DFT results

Q: What does r²SCAN+rVV10 give for Al2 Cl4 Li2 S1 Se1 (P2/c, #13)?
A: The density is 2.32 g/cm³, the energy above competing phases is 15 meV/atom and the cohesive energy is 3.89 eV/atom.

Q: What does DFT-r2SCAN give for Zr4CSb2 (I4/mmm)?
A: The density is 6.99 g/cm³, the cohesive energy is 5.78 eV/atom and the states at Fermi level is 0.65 per eV per atom.

Task: estimate the DFT-PBEsol result for As2 Cd2 Sr1 (P-3m1, #164).
Answer: density 6.110 g/cm³, mean distance to the nearest neighbour 2.799 Å, lattice constant a 4.444 Å, lattice constant c 7.347 Å and mean distance from the Sr site to its 6 nearest neighbours 3.150 Å
When As2 Cd2 Sr1 (P-3m1) is measured, a = 4.46, c = 7.42 Å.

Task: estimate the DFT-r2SCAN result for Ca4Pd5Au3 (P2/m).
Answer: density 9.05 g/cm³, cohesive energy 4.01 eV/atom and states at Fermi level 0.332 per eV per atom

Q: What does DFT-r2SCAN give for Bi1 Cd2 O6 V1 (Cmc2₁, #36)?
A: The density is 6.88 g/cm³, the energy above competing phases is -5 meV/atom and the cohesive energy is 4.42 eV/atom.

Q: What does DFT-PBE give for K2W3P3 (P-6m2)?
A: The density is 6.26 g/cm³, the energy above competing phases is 72 meV/atom, the cohesive energy is 4.97 eV/atom and the states at Fermi level is 0.63 per eV per atom.

Q: What does DFT-PBE give for α-beryllium sulphate?
A: The density is 2.36 g/cm³, the energy above competing phases is -190 meV/atom and the cohesive energy is 5.03 eV/atom.
Measurements on BeSO4 (I-4) find a density of 2.44 g/cm³ (298 K).

Task: estimate the r²SCAN+U result for BaNiO2 (I-42d).
Answer: density 6.16 g/cm³ and energy above competing phases 167 meV/atom

Q: What does DFT-r2SCAN give for Fe2 P2 Zr1 (Pnma, #62)?
A: The density is 6.97 g/cm³ and the cohesive energy is 5.18 eV/atom.

Q: What does DFT-PBE give for Ir8 Lu1 (I4/mmm, #139)?
A: The density is 20.62 g/cm³, the energy above competing phases is 148 meV/atom, the cohesive energy is 7.11 eV/atom and the states at Fermi level is 1.18 per eV per atom.

Task: estimate the DFT-r2SCAN result for As1 La2 Sb1 Te1 (P4/nmm, #129).
Answer: density 6.34 g/cm³, energy above competing phases 75 meV/atom, cohesive energy 4.66 eV/atom and states at Fermi level 0.187 per eV per atom

Q: What does r²SCAN+U give for cubic spinel zinc indate?
A: The density is 6.71 g/cm³.